DFT results

## chalcopyrite silver thiogallate
DFT (r2SCAN) results
high-frequency dielectric constant ε_∞ (r2SCAN): 6.22
lab value: electronic permittivity 5.7 (optical reflectivity)

## AgAuIn2Se4 in I-42m
hybrid DFT (HSE06) results
calculated direct band gap: 0.23 eV
calculated band-gap energy (incl. SOC): 0.20 eV
calculated direct band gap with SOC: 0.20 eV

## Y2Ni2Sn in Immm
DFT (r2SCAN) results
imaginary part of the interband dielectric function at 3 eV: 10
imaginary part of the interband dielectric function at 5 eV: 7.8

## lithium gallium sulfide in I-42d
mBJ results
calculated bandgap: 4.4 eV
lab value: LiGaS2 (orthorhombic Pna21): band gap 4.15 eV (single crystal, optical absorption)

## Pb5ZrTi4O15 in Cmm2, Nb on Ti's site, site 4e at 0 0.1 0.45
hybrid DFT (HSE06) results
remark: further charges may be stable
(1+/0) level relative to the valence band maximum: 3.10 eV
(1+/0) level's depth below the conduction band minimum: 0.11 eV

## CaCo2F8Zn in Cmmm
r2SCAN+U results
compression modulus: 102 GPa

## gold (110) with a dinickel boride (101) overlayer, fit 4
r2SCAN+rVV10 results
ideal work of separation: 2.88 J m⁻²
minimum atom–atom distance between film and substrate: 2.18 Å
Φ(Ni2B) − Φ(Au): -0.113 eV

## Na2BeF4 in P21/c
DFT (r2SCAN) results
mean Bader basin volume V_Bader of Na: 8.3 Å3
mean Bader basin volume V_Bader of Be: 1.3 Å3
mean Bader basin volume V_Bader of F: 16.6 Å3

## O7STe2 in Pmn2_1, O self-interstitial (O_{i})
r2SCAN+rVV10 with HSE06 band edges results
remark: The perfect crystal gains by a distortion that a defect or a carrier set off in another calculation, so it is probably unstable at 0 K, and these numbers are for the undistorted form
(2+/1+) level's depth below the conduction band minimum: 3.79 eV
(1+/0) level relative to the valence band maximum: 1.09 eV
(1+/0) level's depth below the conduction band minimum: 3.36 eV
(0/2-) level relative to the valence band maximum: 1.66 eV
(0/2-) level's depth below the conduction band minimum: 2.79 eV

## NiSi3P4 in I-42m, at 600 K
DFT (r2SCAN) results
κ_L along a in a single 100 nm grain: 11 W/m·K
b-axis lattice thermal conductivity of a single 100 nm grain: 11 W/m·K
intragranular κ_lat along the c axis (grain size 100 nm): 8.5 W/m·K

## C11H11NO4S in P-1
r2SCAN + spin-orbit coupling results
spin-splitting energy ΔE (VB): 0.00 meV
valence-band spin-splitting coefficient α: 0.00 eV Å
conduction-band spin splitting: 0.00 meV
spin-splitting coefficient α for conduction electrons: 0.00 eV Å

## S3SeVY in P-1
r2SCAN+rVV10 results
main component V_zz of the EFG tensor at Y: 2.64 ×10²¹ V/m²
asymmetry parameter η of the Y EFG tensor: 0.79
main component V_zz of the EFG tensor at V: -2.30 ×10²¹ V/m²
asymmetry parameter η of the V EFG tensor: 0.66
magnitude of the V quadrupole coupling constant: 2.89 MHz
highest-frequency V NQR line: 0.590 MHz